Calculated properties

tetragonal U(P2S6)2 in I4_1/a by r2SCAN+rVV10 -> distance to the next valence band of its spin 0.00 eV, distance to the valence top of the other spin 0.64 eV
tetragonal V4MoMn (111) in P4/mmm by r²SCAN -> work function 4.17 eV
orthorhombic Pd8Ga2Ge in Immm by r²SCAN -> states at the Fermi level 0.37 per eV per atom
amorphous Al80Zr20 oxide by r2SCAN+rVV10 (remark: a learned potential made the glass; this method failed its lab check; its conductivities tend to be low) -> Allen-Feldman thermal conductivity (600 K) 1.63 W/(m K)
cubic Mn2FeSi in F-43m by r²SCAN -> mean energy of a set of vacancies 0.98 eV
monoclinic strontium yttrium niobate in P2_1/c by r²SCAN -> energy of formation -3.39 eV per atom
triclinic PdVO3 in P-1 by r2SCAN+U (remark: without scattering by spins) -> lattice thermal conductivity along a at 300 K by the Boltzmann equation in r2SCAN+U 11.54 W/(m K), lattice thermal conductivity along b at 300 K by the Boltzmann equation in r2SCAN+U 7.28 W/(m K), lattice thermal conductivity along c at 300 K by the Boltzmann equation in r2SCAN+U 8.80 W/(m K), lattice thermal conductivity in its best direction at 300 K by the Boltzmann equation in r2SCAN+U 12.71 W/(m K), mean lattice thermal conductivity with one isotope of each element at 300 K by the Boltzmann equation in r2SCAN+U 10.70 W/(m K)
triclinic C18H8BrClF2O3 in P-1 by r2SCAN+rVV10 -> mean Bader basin volume (C) 9.5 Å³, mean Bader basin volume (H) 6.5 Å³, mean Bader basin volume (O) 15.8 Å³, mean Bader basin volume (Br) 36.6 Å³, mean Bader basin volume (Cl) 27.7 Å³, mean Bader basin volume (F) 16.3 Å³
cubic BaCaHf2O6 in Fm-3m, at the lattice parameters of BaSrHf2O6 by MS1 -> mean electron mass 0.50 electron masses
orthorhombic Zr3Ru in Immm by r²SCAN -> width of hyperbolic range 0.00 eV, mean interband ε2 from 800 to 2500 nm 39
orthorhombic Ba2Au5Zn5 in Amm2 by r²SCAN -> colour CIELAB (L*) 82, colour CIELAB (a*) 0.00, colour CIELAB (b*) 6, colour CIELAB (C*) 6
orthorhombic Mg2Cd3ZnSe6 in C222 by r²SCAN -> mean electron mass 0.15 electron masses
orthorhombic Cs2Sn2Cl5I in Amm2 by HSE -> lowest optical phonon at the zone centre (negative if imaginary) -93.16 cm⁻¹
tetragonal TaVMo6 in P4/mmm by r²SCAN -> mean Bader basin volume (Ta) 14.8 Å³, mean Bader basin volume (V) 11.0 Å³, mean Bader basin volume (Mo) 16.5 Å³
orthorhombic Fr2Ag2TiTe4 in C222 by DD-RSH-CAM -> calculated band gap 2.22 eV
tetragonal SrNiRhSb2 in P4/nmm by r²SCAN (remark: metallic, and in good metals electrons carry most of the heat) -> bulk over shear modulus 2.36, longitudinal sound speed 4.30 km/s, transverse sound speed 2.24 km/s, mean sound speed 2.51 km/s, Debye temperature 269 K, minimum lattice thermal conductivity 0.64 W/(m K)
tetragonal VNi6Sn in P4/mmm by r²SCAN -> states at Fermi level with spin-orbit coupling 0.60 per eV per atom
C2H10N2OSe3W in P21/c, on the lattice of C2H10N2OS3W by r2SCAN+D3(BJ) -> hole mass (harmonic mean over directions) 2.565 m_e
HfBi in Pmmn by r2SCAN+rVV10 -> interband ε2 (3 eV) 14, interband ε2 (5 eV) 10
hexagonal tungsten dinitride in P-6m2 by PET-OMAD-S (machine-learned potential) -> volume 9.4 Å³ per atom [measured: WN2 (R-3m): volume 13.18 Å³/atom (diffraction)]
tetragonal YAgIn5 in P4/mmm by GGA-PBEsol -> lowest optical phonon at the zone centre (negative if imaginary) 54.58 cm⁻¹, resistivity from phonons at 300 K (in the basal plane) 17.34 μΩ cm, resistivity from phonons at 300 K (along c) 24.77 μΩ cm, electron-phonon coupling constant λ 0.529, electrons' mean free path at 300 K 7.331 nm
rock-salt lead(II) telluride in Fm-3m by HSE06 + spin-orbit coupling -> undoped Seebeck coefficient (300 K) -46 μV/K, undoped Seebeck coefficient (600 K) -34 μV/K, undoped Seebeck coefficient (900 K) -14 μV/K
P-62m TaN(10-11) on I4/mcm CuAl2(101) by r2SCAN+rVV10 -> work of separation 2.57 J/m², shortest distance across 1.89 Å, contact potential -0.65 eV
tetragonal Sr4Bi2O in I4/mmm by r2SCAN+rVV10 -> net moment 0.00 μB per atom
hexagonal YAlCO in P6_3mc by HSE -> calculated least direct gap 3.14 eV, calculated band gap with spin-orbit coupling 2.23 eV
Be3Co/amorphous SiO2 stack by r²SCAN (remark: a learned potential made the glass) -> effective work function 3.86 eV, work function of the parted electrode 4.11 eV, unrelaxed work of separation 1.81 J/m²
Sr3Rh2Sn7 in Cmmm by r²SCAN -> shear modulus 24 GPa, Young's modulus 65 GPa
rhombohedral NaPu2Br6 in R3 by r2SCAN+U -> other spins edge below the valence band top 3.22 eV, other spins edge above the conduction band bottom 1.89 eV
Pd8AuAl2 in C2/m by r²SCAN -> elastic constant (C11) 248 GPa, elastic constant (C12) 147 GPa, elastic constant (C13) 112 GPa, elastic constant (C22) 218 GPa, elastic constant (C23) 149 GPa, elastic constant (C33) 257 GPa
tetragonal Sc3Rh2Pd in P4/mmm by r²SCAN -> electrons per atom (filled shells, Sc 3d) 1.8, band centre from the Fermi level (filled shells, Sc 3d) -2.70 eV, electrons per atom (filled shells, Rh 4d) 8.4, band centre from the Fermi level (filled shells, Rh 4d) -2.99 eV, electrons per atom (filled shells, Pd 4d) 9.3, band centre from the Fermi level (filled shells, Pd 4d) -3.75 eV
rutile-type RuO2(100) on hexagonal Be(0001), coincidence cell 2 by r2SCAN+rVV10 -> work of separation 5.68 J/m², shortest distance across 1.50 Å, contact potential 0.340 eV
Z-phase TaCrN by r²SCAN (remark: without LO-TO splitting) -> top optical phonon 589 cm⁻¹